DFT results

formula; symmetry; system; functional; remark; result; measured
CeRhIn; P-62m; -; DFT (r2SCAN); -; "NN Rh–In separation 2.75 Å; NN Ce–Rh separation 3.05 Å"; -
ordered MgTe0.75S0.25; Pmn2_1; hydrogen interstitial defect, at the defect's most favorable μ limit; r2SCAN+rVV10 with HSE06 band edges; -; defect formation energy E^f for a mid-gap Fermi level 1.80 eV; -
SrLaAuS3; Cmcm; -; DFT (r2SCAN); -; "m*h,a 0.80 mₑ; hole eff. mass (c direction) 1.4 mₑ; b-axis hole effective mass 2.6 mₑ"; -
Ba2Zn3Si4; C2/m; -; DFT (r2SCAN); -; density of electronic states at εF 0.11 per eV per atom; -
CuSbAs2; I-42d; -; r2SCAN+rVV10; -; "magnitude of e²qQ/h at the Sb site 7.22 MHz; highest ν_NQR(Sb) 2.16 MHz; electric field gradient Vzz at As -28.9 ×10²¹ V/m²; quadrupole asymmetry parameter for arsenic 0.42; magnitude of e²qQ/h at the As site 217 MHz; highest ν_NQR(As) 112 MHz"; -
ScSe2S; Cmcm; -; G₀W₀@r2SCAN; a lower bound; "excited-electron lifetime at 2 eV from one-shot GW 32.9 fs; G₀W₀ IMFP for 2 eV electrons 11.1 nm"; -
Hf(0001) deposited on Th3N4(0001); -; -; r2SCAN+rVV10; this method failed a lab check: work of separation; separation work 3.04 J m-2; -
Cs3RbMn2Br8; P-3m1; -; r2SCAN+U+rVV10; -; "energy above the convex hull 84 meV per atom; crystal density 3.63 g/cm³"; -
CuAlGeS4; I-4; -; Meep, on r2SCAN with the gap of HSE06; -; "wire-grid polarizer extinction ratio at 193 nm 37.2 dB; wire-grid transmittance T at λ = 193 nm 23 %"; -
ReAlGe; I4mm; temperature: 300, mass of: Re, mass: 99.0; Boltzmann equation in r2SCAN, with Re's mass set to 99; -; "wave-like tunneling fraction of the lattice thermal conductivity at 300 K from the Boltzmann transport equation in r2SCAN with the mass of one element altered 0.26 %; relative weight of four-phonon processes in the scattering of heat-conducting phonons at 300 K after changing the mass of one atomic species (r2SCAN Boltzmann transport) 5.4 %; mean free path above which phonons carry half of the heat at 300 K (Boltzmann transport equation, r²SCAN, altered mass for one element) 47.3 nm; κL along a at 300 K (BTE, r2SCAN, one element's mass modified) 24.53 W/(m·K); r2SCAN lattice thermal conductivity κ_lat in the b direction at 300 K from the Boltzmann transport equation with one element's mass altered 24.53 W/(m·K); κL along c at 300 K (r2SCAN BTE, mass of one atomic species changed) 16.80 W/(m·K)"; -
Ti3N; Cmmm; -; DFT (r2SCAN); -; "rigidity modulus 81 GPa; elastic modulus 205 GPa"; -
cadmium oxide; Fm-3m; -; DFT-PBEsol; -; volume 13.0 Å³ per atom; volume = 12.94 Å³/atom (diffraction)
P-3m1 MgCl2(0001) on F-43m GaSb(110); -; -; r2SCAN+rVV10; -; "separation work 0.139 J m-2; smallest cross-interface atomic separation 3.64 Å; dipole potential step across the interface -0.0530 eV"; -
Th2ScB6C3; P6/mmm; -; DFT (r2SCAN); -; "Drude plasma energy ħΩ_p 4.32 eV; RMS Fermi velocity 5.94 ×10⁵ m/s; ρ0λ product 16.5 ×10⁻¹⁶ Ω m²; minimum plasma frequency 4.27 eV; maximum plasma frequency 4.42 eV; ρ × λ (best axis) 16.2 ×10⁻¹⁶ Ω m²"; -
SrLaMgHfO5F; P21; (001) surface; DFT (r2SCAN); may be polar; surface energy γ 1.66 J m-2; -
Al2TeSe4; I4/m; -; hybrid DFT (HSE06); -; "calculated Eg (direct) 2.68 eV; crystal density 4.38 g/cm³; E_compound − E_competing phases 9 meV per atom"; -
Pd2S; I-42d; -; r2SCAN+rVV10; -; "crystal density 8.27 g/cm³; E_compound − E_competing phases 163 meV per atom; cohesion energy 4.17 eV/atom; DOS at EF 0.49 per eV per atom"; -
amorphous Si12Sb11Te77; -; -; a learned potential; -; "density (d) 5.337 g/cm³; total atom concentration 27.946 atoms/nm³; mean coordination number 2.647"; -
IrNi2Cu2Al5; P4mm; -; DFT (r2SCAN); -; bulk modulus K 171 GPa; -
Hf3Mn2Ag (110); P4/mmm; 8.8 Å thick layer; DFT (r2SCAN); doubtful; WF 4.06 eV; -
As2Ir2O7; Fd-3m; -; MS1; -; ΔHf -0.75 eV/atom; -
CaF2; Fm-3m; Mg on Ca's site; hybrid DFT (HSE06); -; "(0/2−) thermodynamic transition level above the valence band edge 9.27 eV; (0/2−) thermodynamic transition level below the conduction band edge 0.17 eV"; -
Li2VI3F; Immm; -; hybrid DFT (HSE06); -; frequency of the lowest Γ-point optical mode (negative values denote imaginary frequencies) -177.0 cm-1; -
cubic diamond (carbon); -; defect pair of tin on a lattice site and arsenic on a lattice site; DFT (r2SCAN); As_C–Sn_C(0) may not be converged; pairing energy ((As_C-Sn_C)^{×} formed from As_C^{×} + Sn_C^{×}, positive = bound) -2.48 eV; -